Li5MnO4 (P-1) by r²SCAN+U → mean field temperature 38 K, Curie Weiss temperature -43 K
RbErS2 (R-3m, #166) by r²SCAN+rVV10 → mean Bader basin volume (Rb) 26.8 Å³, mean Bader basin volume (Er) 14.9 Å³, mean Bader basin volume (S) 31.8 Å³
spinel CdSc2S4, at 600 K by r2SCAN meta-GGA → lattice thermal conductivity 3.2 W/(m K), isotopically pure lattice thermal conductivity 3.2 W/(m K), lattice thermal conductivity in 100 nm grains 2.2 W/(m K), lattice thermal diffusivity 1.8 mm²/s, isochoric heat capacity 1.81 MJ/(m³ K), heat capacity weighted anharmonic linewidth percent of frequency 3.5
Ag2Sn3Se6 (C2/m, #12) by r2SCAN meta-GGA → mean interband ε2 from 800 to 2500 nm 6.5
La4PdSe3 (P2/c) by r²SCAN+rVV10 → mean Bader basin volume (La) 23.4 Å³, mean Bader basin volume (Pd) 33.9 Å³, mean Bader basin volume (Se) 32.7 Å³
CsIn2MoF8 (P-1, #2) by r²SCAN+U → quadrupole coupling size (In) 500 MHz, highest NQR line (In) 82.9 MHz, field gradient Vzz (Mo) 3.97 ×10²¹ V/m², field gradient's asymmetry (Mo) 0.54, quadrupole coupling size (Mo) 2.11 MHz, highest NQR line (Mo) 0.602 MHz
a-Fe74B16W10 by r2SCAN meta-GGA (remark: a learned potential made the glass) → density 9.047 g/cm³, mean coordination 12.36, mean bond length 2.534 Å, formation energy 0.125 eV/atom
1:2 ordered perovskite Ca3MgNb2O9 by r²SCAN shifted to the HSE06 gap → refractive index at long wavelengths 2.05, electronic permittivity 4.20, refractive index at 589 nm 2.10, birefringence at long wavelengths 0.030, birefringence at 589 nm 0.032, Abbe number 29
Ca8Mg8SiO4(AsO4)7F8 (C2, #5) by r²SCANh → energy of formation -2.78 eV per atom
TiPdGe (P-62m, #189) by r2SCAN meta-GGA → net moment 0.00 μB per atom
NaTl4Np3O12 (I4/mmm, #139) by r²SCAN+U → energy above hull 23 meV/atom, density 8.93 g/cm³
K2NaLiO2 (Ibam, #72) by r2SCAN meta-GGA → energy above hull 32 meV/atom, cohesive energy 3.06 eV/atom, density 2.66 g/cm³
Ba3Ge6O9N4 (P3), at 600 K by r2SCAN meta-GGA → frequency below which heat is carried in 100 nm grains (50%) 44 cm-1, frequency below which heat is carried in 100 nm grains (90%) 214 cm-1
Ni5(TeO3)4Br2 (C2/c) by r²SCAN+U+rVV10 → volume 15.2 Å³ per atom [experiment: volume = 15.45 Å³/atom (diffraction)]
w-BN, +0.5% biaxial strain in the (11-20) plane by non-SCC DFTB (tight binding) → volume 6.4 Å³ per atom [experiment: unstrained BN (F-43m): volume = 5.91 Å³/atom (diffraction)]
MgIrIn4 (Pmma, #51) by r2SCAN meta-GGA → states at the Fermi level per eV per atom of its element (Ir 5d) 0.35, states at the Fermi level per eV per atom of its element (In 5s) 0.050, states at the Fermi level per eV per atom of its element (In 5p) 0.22
NaH2SI (Pmma, #51) by r²SCAN with spin–orbit coupling → valence spin splitting 0.00 meV, valence spin splitting coefficient α 0.00 eV Å, conduction spin splitting 0.00 meV, conduction spin splitting coefficient α 0.00 eV Å
La21Mn8C12Bi7 (Fm-3m, #225) by r2SCAN meta-GGA → plasma frequency 0.68 eV, rms Fermi velocity 1.14 ×10⁵ m/s, resistivity times mean free path 132 ×10⁻¹⁶ Ω m²
SrPt2Si (P6222) by r2SCAN meta-GGA → resistivity times mean free path along worst axis 28.3 ×10⁻¹⁶ Ω m²
Fe4CoGe2 (R-3m, #166), neutral Ge monovacancy, 28-atom cell by r²SCAN+rVV10 (remark: doubtful) → net spin moment of the cell 45.91 μB
CuPtO2 (Pmna, #53), at 300 K by r2SCAN meta-GGA → frequency below which heat is carried (50%) 62 cm-1, frequency below which heat is carried (90%) 145 cm-1
ZrW2O8 (P213), W and Zr on each other's sites, charge: 0 by r2SCAN meta-GGA → energy to exchange two nearby atoms 2.76 eV
CeNiSb2 (P2_1/m, #11) by r2SCAN meta-GGA → field gradient Vzz (Ni) 1.14 ×10²¹ V/m², field gradient's asymmetry (Ni) 0.37, quadrupole coupling size (Ni) 4.46 MHz, highest NQR line (Ni) 2.28 MHz
IrF3 (Fd-3m, #227) by r2SCAN meta-GGA → energy above hull 26 meV/atom, cohesive energy 3.95 eV/atom, density 6.05 g/cm³, formation energy with spin-orbit coupling -1.533 eV/atom [experiment: Ir2F6 (R-3c): formation enthalpy = -1013 kJ/mol (0 K)]